{"compound": "amorphous As27Ge5Se68", "method": "r2SCAN with HSE06's shift", "remark": "a learned potential made the glass", "refractive index at 1550 nm": 2.729}
{"compound": "zinc blende CdS", "space_group": "F-43m", "system": "+0.75% uniaxial deformation along [111]", "method": "vdW-DF2", "calculated minimum vertical band gap [eV]": 0.627, "measured": "unstrained CdS (sphalerite, F-43m): band gap 2.4 eV"}
{"compound": "tetragonal Sc4Ir5Al", "space_group": "P4/mmm", "method": "r2SCAN meta-GGA", "shear modulus [GPa]": 85.1, "modulus of elasticity in tension [GPa]": 222, "Poisson's ratio ν": 0.31, "density [g/cc]": 12.2, "modulus of hydrostatic compression [GPa]": 192, "universal anisotropy index (5G_V/GR + KV/KR − 6)": 0.17}
{"compound": "tetragonal Cu2BeSnTe4", "space_group": "I-4", "system": "conduction electrons", "method": "HSE06 with spin–orbit coupling", "thermopower at 300 K for a doping level of 1e+18 cm⁻³ [uV/K]": -421, "thermopower at 300 K for a doping level of 1e+19 cm⁻³ [uV/K]": -232, "thermopower at 300 K for a doping level of 1e+20 cm⁻³ [uV/K]": -86, "thermopower at 300 K for a doping level of 1e+21 cm⁻³ [uV/K]": -27}
{"compound": "Sr7CaPd2O12", "space_group": "R32", "system": "holes", "method": "HSE06 with spin–orbit coupling", "thermopower at 900 K for a doping level of 1e+18 cm⁻³ [uV/K]": 785, "thermopower at 900 K for a doping level of 1e+19 cm⁻³ [uV/K]": 586, "thermopower at 900 K for a doping level of 1e+20 cm⁻³ [uV/K]": 390, "thermopower at 900 K for a doping level of 1e+21 cm⁻³ [uV/K]": 205}
{"compound": "K2SiCl6", "space_group": "Fm-3m", "method": "N12", "electron effective mass m* [m_e]": 0.63}
{"compound": "monoclinic Pb3SnS4", "space_group": "C2/m", "system": "(010)-oriented surface, 8.3 Å thin film", "method": "HSE06 hybrid DFT", "remark": "doubtful: it includes the strain energy of another functional's geometry", "specific surface energy [J/m2]": 0.2}
{"compound": "tetragonal Sr2Rh4Sn3Ge", "space_group": "P-4m2", "method": "r2SCAN meta-GGA", "interband imaginary permittivity ε″ at 3 eV": 7.2, "interband imaginary permittivity ε″ at 5 eV": 5.3}
{"compound": "orthorhombic Ba3AgTl2", "space_group": "Cmmm", "method": "r2SCAN meta-GGA", "bare intraband plasma frequency ħω_p [eV]": 3.65, "smallest principal Drude plasma energy ħω_p [eV]": 2.78, "first (lowest) plasmon energy [eV]": 6.13, "localised surface plasmon Q factor (−ε1/ε2) for 633 nm light": 0.60, "solar absorptance of an opaque sample [%]": 38, "visible light transmittance of a 10 nm film [%]": 38}
{"compound": "Rb2GdCl5", "space_group": "Pnma", "method": "r2SCAN+rVV10", "calculated Eg^dir [eV]": 4.01}
{"compound": "BaSrCaMg", "space_group": "P4mm", "system": "1 + 1 superlattice", "method": "PBEsol+D3", "formation energy [eV atom⁻¹]": 0.0}
{"compound": "rhombohedral CsZr2(AsO4)3", "space_group": "R-3c", "system": "temperature: 300 K", "method": "r2SCAN meta-GGA", "lattice contribution to the thermal conductivity along a within one grain of size 100 nm [W/m-K]": 1.2, "lattice thermal conductivity along the b axis within a single 100 nm grain [W/m-K]": 1.2}
{"compound": "tetragonal Sc2RhAu", "space_group": "P4/mmm", "method": "r2SCAN meta-GGA", "formation energy [eV atom⁻¹]": -0.9}
{"compound": "tetragonal Fe2As", "space_group": "P4/nmm", "method": "HSE06 hybrid DFT", "atomic volume [Å³/atom]": 15, "measured": "volume 13.10 Å³/atom (diffraction)"}
{"compound": "amorphous O-In-Ga-Zn (14.3 at.% In, 14.3 at.% Ga and 14.3 at.% Zn, balance O)", "system": "Ag in an interstitial position (Agᵢ), ⟨…⟩ over sites", "method": "r2SCAN meta-GGA", "remark": "the same calculation in HSE06 failed its lab check; a learned potential made the glass", "(+3/+2) CTL above the VBM [eV]": -0.15, "(+2/+1) CTL above the VBM [eV]": 0.17, "(+3/+1) CTL above the VBM [eV]": 0.01}
{"compound": "tetragonal NaInSnS4", "space_group": "I-4", "system": "V_{S} center", "method": "r2SCAN+rVV10 with HSE06 band edges", "zero-phonon energy for hole capture at a centre of charge +1 [eV]": 1.62, "lattice relaxation energy for hole capture by the +1 charge state [eV]": 0.79, "avg. phonon energy (h⁺ capture at q = +1) [meV]": 23, "classical hole capture barrier (q = +1) [eV]": 0.21, "peak photon energy emitted if hole capture by the +1 charge state is radiative [eV]": 0.82, "emission linewidth at 300 K for hole capture by the +1 charge state [eV]": 0.49}
{"compound": "α-B", "space_group": "R-3m", "system": "C on B's site, site 18h at 0.12 0.88 0.39, in the growth that favours it most", "method": "r2SCAN with HSE06 band edges", "remark": "further charges may be stable", "midgap formation energy [eV]": 2.23}
{"compound": "tetragonal Ca2IrCuN", "space_group": "P4/mmm", "method": "r2SCAN meta-GGA", "reflectance at 450 nm [%]": 55, "reflectance at 550 nm [%]": 51, "reflectance at 633 nm [%]": 54, "reflectance at 650 nm [%]": 55}
{"compound": "tetragonal ordered Ba0.5Sr0.5In", "space_group": "P4/mmm", "method": "r2SCAN meta-GGA", "Ba 5d projected DOS at the Fermi level (states/eV per Ba atom)": 0.41, "Sr 4d projected DOS at the Fermi level (states/eV per Sr atom)": 0.35, "In 5s projected DOS at the Fermi level (states/eV per In atom)": 0.045, "In 5p projected DOS at the Fermi level (states/eV per In atom)": 0.53}
{"compound": "Sr2Cu(BO3)2", "space_group": "P21/c", "method": "r2SCAN shifted to the HSE06 gap", "static index of refraction (electronic only)": 1.73, "high-frequency dielectric constant ε∞": 2.99, "refractive index at 589 nm": 1.75, "long-wavelength birefringence": 0.073, "birefringence at 589 nm": 0.083, "Abbe's number": 43}
{"compound": "triclinic Co5Te4O11Cl4", "space_group": "P-1", "method": "r2SCAN+U+rVV10", "K0 [GPa]": 38}
{"compound": "LiInSe2", "space_group": "Pna21", "system": "N on Se's site, site 4a at 0.08 0.63 0.38", "method": "r2SCAN+rVV10 with HSE06 band edges", "0–0 transition energy for electron capture starting from charge state 0 [eV]": 1.66, "reorganisation energy λ for electron capture by a centre of charge 0 [eV]": 0.52, "mean phonon energy ħω for electron capture at q = 0 [meV]": 33, "lower-bound estimate of the Huang–Rhys parameter S for electron trapping in charge state 0": 15.7, "classical activation energy for non-radiative electron capture by a centre of charge 0 [eV]": 0.63, "photoluminescence peak energy for radiative recombination of a conduction-band electron with the defect in charge state 0 [eV]": 1.14}
{"compound": "orthorhombic Ba3MgGeN4", "space_group": "Pnna", "method": "r2SCAN meta-GGA", "effective electron mass in the b direction [m_e]": 0.33, "effective mass of electrons along the crystallographic c axis [m_e]": 0.45, "me*[100] [m_e]": 0.82}
{"compound": "Sc3GaN4", "space_group": "I4/mmm", "system": "at 7.5 GPa", "method": "r2SCAN meta-GGA", "wavenumber of the lowest-lying optical phonon at the Brillouin zone centre (negative if imaginary) [cm⁻¹]": 108.3}
{"compound": "tetragonal Cs4TlSbCl12", "space_group": "I41/amd", "method": "r2SCAN+rVV10", "⟨V_Bader⟩(Cs) [Å^3]": 35.9, "⟨V_Bader⟩(Tl) [Å^3]": 17.3, "⟨V_Bader⟩(Sb) [Å^3]": 12.2, "⟨V_Bader⟩(Cl) [Å^3]": 31.1}
{"compound": "tetragonal Nb2NiRuSn2", "space_group": "I-42d", "system": "conduction electrons", "method": "r2SCAN with spin–orbit coupling", "remark": "The undoped crystal's own electrons and holes change the coefficient by 10 μV/K or more up to 10¹⁹ per cm³ at 600 K and up to 10²⁰ at 900 K, and the second set's often at heavier doping and lower temperature too. Those values hang on the gap, and on giving electrons and holes the same relaxation time. HSE06 gives these bands a gap of 0.58 eV", "max. power factor/τ (T = 300 K) [×10¹⁰ W/(m K² s)]": 7.4, "max. power factor/τ (T = 600 K) [×10¹⁰ W/(m K² s)]": 21, "max. power factor/τ (T = 900 K) [×10¹⁰ W/(m K² s)]": 39}
{"compound": "ZrPO4", "space_group": "Cm", "system": "at 600 K", "method": "r2SCAN meta-GGA", "κ_lat [W/m-K]": 2.8, "κL (isotopically pure) [W/m-K]": 2.8, "κph with boundary scattering for 100 nm grains [W/m-K]": 2.4, "lattice heat diffusivity [mm²/s]": 1.1, "CV [MJ/(m³ K)]": 2.65, "Cv-weighted anharmonic phonon linewidth as % of frequency": 4.4}
{"compound": "cubic MnCo3C", "space_group": "Pm-3m", "method": "r2SCAN meta-GGA", "magnetic moment [μ_B/atom]": 1.5}
{"compound": "monoclinic Co2Ge3", "space_group": "C2/c", "method": "r2SCAN meta-GGA", "formation energy [eV atom⁻¹]": 0.0}
{"compound": "Co7Ge3", "space_group": "C2/m", "method": "r2SCAN meta-GGA", "μ_0M_s [T]": 1.01, "spin polarisation at the Fermi level [%]": -34}
{"compound": "trigonal Sr2CuZnO2Se2", "space_group": "P3m1", "system": "temperature: 300 K", "method": "r2SCAN meta-GGA", "median group velocity of heat-carrying phonons along the direction of highest thermal conductivity [km s⁻¹]": 1.4, "median τ of heat-carrying phonons along the κ_max direction [ps]": 8.0}
{"compound": "1T-PtTe2(0001) on fcc Cu(100), lattice match 4", "method": "r2SCAN+rVV10", "ideal work of separation [J/m2]": 1.44, "shortest film–substrate distance [Å]": 2.50, "contact potential Vc [eV]": -0.139}